Computed values

| crystal | symmetry | system | experimental value | theory | remark | result |
|---|---|---|---|---|---|---|
| dhcp La | P63/mmc | - | volume 37.42 Å³/atom (diffraction) | r²SCAN | - | volume per atom 37.3 Å^3/atom |
| tetragonal Bi₂GeTe₃ | P4/mmm, no. 123 | - | - | r2SCAN with spin-orbit coupling | - | E_inv (r2SCAN, negative for inverted bands) -1.19 eV |
| monoclinic NbBr₄ | C2/m, no. 12 | - | - | r2SCAN+D4 with independent particles and HSE06's gap | - | variation of the optical absorption onset with polarisation 0.24 eV |
| zinc-blende CdTe | - | biaxially strained by +2.4% in the (001) plane | unstrained CdTe (F-43m): shear modulus 14.2 GPa; unstrained CdTe (zincblende, F-43m): hole mass 0.66 m_e, Young's modulus 37 GPa | GGA-PBEsol | - | harmonic average of the effective mass of holes over crystal directions 0.114 m_e; VRH shear modulus G 14.08 GPa; Young's modulus E in the Hill approximation 37.68 GPa; energy difference ΔE with respect to the unstrained lattice 4.664 meV per atom; mean in-plane normal stress in the tension-positive convention 0.909 GPa |
| trigonal SrMnIrO₆ | P312, no. 149 | - | - | r2SCAN+U | - | largest local moment 2.58 μ_B; magnetization 0.00 T; ferromagnetic stabilization energy relative to the lowest competing magnetic order -115.8 meV per magnetic atom |
| trigonal TaMoSe₃Cl | P3m1, no. 156 | - | - | r2SCAN+D4, averaged at 300 K | - | average hole effective mass 2.12 m_e |
| CaB2C2 | I4/mcm | no spin | - | r²SCAN | - | volume per atom 10.6 Å^3/atom |
| tetragonal NpCu₂Si₂ | I4/mmm, no. 139 | - | - | r²SCAN | the magnetic order is undecided | net spin moment 0.78 μ_B/atom |